DFT results

- Sc2FeRuIn2 (Amm2), +3.6% uniaxial strain along [100]: MACE-MPA-0 (machine-learned potential) minimum optical phonon frequency ω_min at the Γ point (imaginary modes negative) 73.71 cm^-1
- La2CaTe4 (I-42d), mobile electrons: HSE06 with spin–orbit coupling maximum PF/τ at room temperature 14 ×10¹⁰ W/(m K² s), maximum PF/τ at 600 K 34 ×10¹⁰ W/(m K² s), maximum PF/τ at 900 K 50 ×10¹⁰ W/(m K² s)
- La5Ag (P4/mmm), +3% biaxial strain in the (110) plane: r2SCAN+rVV10 calculated bandgap 0.00 eV
- AlB2-type HfB2 (P6/mmm): r²SCAN a-axis plasma energy 4.9 eV, plasma frequency ω_p along c 4.7 eV
- AlCu2BS4 (I-4), Ni_Cu defect, site 2c at 0 0.5 0.25: r2SCAN with HSE06 band edges no. of unpaired e⁻ (charge +1) 2, no. of unpaired e⁻ (charge 0) 1, no. of unpaired e⁻ (charge -1) 0.00
- CuWO4 (P21/c): r2SCAN+U energy above the ground-state hull 88 meV atom⁻¹, mass density 7.83 g/cm^3 [observed: CuWO4 (distorted wolframite, P-1): density = 7.79 g/cm³ (single crystal, X-ray density, X-ray diffraction)]
- KOH·H2O (P21/c): r²SCAN electron occupation of the 3p subshell per potassium atom 6.0, normalized first moment of the occupied K 3p projected density of states about the VBM -11.48 eV, electron occupation of the 2p subshell per oxygen atom 5.1, normalized first moment of the occupied O 2p projected density of states about the VBM -2.20 eV, electron occupation of the 1s subshell per hydrogen atom 0.4, normalized first moment of the occupied H 1s projected density of states about the VBM -5.78 eV
- Ca5TeSe4 (Immm): PBEsol minimum optical phonon frequency ω_min at the Γ point (imaginary modes negative) 65.62 cm^-1
- KMnF4 (P21/c), at 300 K: r2SCAN+U cubic anharmonic force as a percentage of the harmonic force at classical thermal displacements 20, percent of heat-carrying phonon scattering due to four-phonon processes 18, off-diagonal contribution to lattice thermal conductivity in percent 38
- WCa3O6 (R-3): DD-RSH-CAM with spin-orbit coupling calculated bandgap 6.38 eV [observed: WCa3O6 (P21/c): band gap = 3.6 eV (powder, diffuse reflectance)]
- VNiGe (Pnma): r²SCAN average spin moment m_s per V site including the moments it induces 1.87 μ_B
- TiHf2S4Se2 (P3m1): PET-MAD-S 1.6+D3(BJ) (machine-learned potential) (remark: without LO-TO splitting) maximum zone-center phonon frequency (no LO-TO splitting) 355 cm^-1